Simulation summary

The (010) face of Co₃O₆PdPt₂ (space group C2/m, monoclinic) (film 12.7 angstroms in thickness) was studied in LDA, where its computed energy gap equals 0.00 eV.
Within PET-MAD-S 1.6 (machine-learned potential), fluorite-type CoSi₂ (space group Fm3̄m, cubic) (-0.75% axial strain in the [001] direction) is found to have a strain-induced change in total energy of 0.305 meV atom⁻¹ and a uniaxial stress (tension positive) of -0.933 GPa.
Al₄MgNi₂Sc (space group Amm2, orthorhombic) was studied in r2SCAN, where its density ρ equals 3.91 g cm⁻³, its cohesive energy per atom equals 4.21 eV atom⁻¹ and its density of states at the Fermi level equals 0.372 per eV per atom.
Within MACE-MPA-0 (machine-learned potential), antifluorite Mg2Sn (space group Fm-3m) is found to have an average volume per atom of 25.9 Å3/atom. Experiment gives Mg2Sn (Fm-3m) a volume of 25.73 Å³/atom (diffraction).
Within r2SCAN, LuP₂Tc₄ (space group Cmmm, orthorhombic) is found to have a ΔE_f of -0.75 eV atom⁻¹.
Within r2SCAN, Li₂NaSb (space group Fm3̄m, cubic) is found to have an average volume per atom of 19.7 Å3/atom.
Within r2SCAN, As₂CdSi₂ (space group P1, triclinic) is found to have a density ρ of 4.57 g cm⁻³, an energy above the convex hull of competing phases of 60 meV atom⁻¹ and a cohesive energy per atom of 3.33 eV atom⁻¹.
Within r2SCAN, BaO₄Ra₃Si₂ (space group P2₁/m, monoclinic) is found to have a bulk modulus B_0 of 42 GPa.
Within r2SCAN, ZnInGa2Sn (space group I4mm) is found to have a density ρ of 6.59 g cm⁻³, a cohesive energy per atom of 2.46 eV atom⁻¹ and a density of states at the Fermi level of 0.331 per eV per atom.
Within r2SCAN, Ir₃V₅ (space group P4̄m2, tetragonal) is found to have a net magnetic moment μ of 0.00 μB per atom.
Mg2Ir2SbAs (space group P-4m2) was studied in r2SCAN, where its net magnetic moment μ equals 0.00 μB per atom.
HgNSc₃ (space group Pm3̄m, cubic) was studied in PBE, where its density ρ equals 6.61 g cm⁻³, its energy above the convex hull of competing phases equals -144 meV atom⁻¹, its cohesive energy per atom equals 4.65 eV atom⁻¹ and its density of states at the Fermi level equals 0.24 per eV per atom.
Within PBEsol, BeTe (space group F4̄3m, cubic) (+2.4% isotropic strain within the (110) plane) is found to have a computed energy gap of 1.71 eV. In the lab, unstrained BeTe (F-43m) shows a band gap of 2.8 eV (indirect).
RhSi₂Y (space group Cmcm, orthorhombic) was studied in PBEsol with the coupling to phonons, where its electronic heat capacity coefficient γ_el equals 7.01 mJ/(mol K²).
B₂Ba₃C₄N₄ (space group C2/m, monoclinic) was studied in r2SCAN+rVV10 (remark: without LO-TO splitting), where its highest Γ-point phonon frequency equals 1959 1/cm.
Cu₅Nb (space group R3̄c, rhombohedral) was studied in r2SCAN, where its ΔE_f equals 0.17 eV atom⁻¹.